With HSE06, we obtain for MnFe2Si (Fm-3m) (+0.8% biaxial strain in the (110) plane) (remark: doubtful) a V/N of 12 Å³ per atom. Experimentally, unstrained MnFe2Si (Fm-3m) has a volume of 10.92 Å³/atom (diffraction).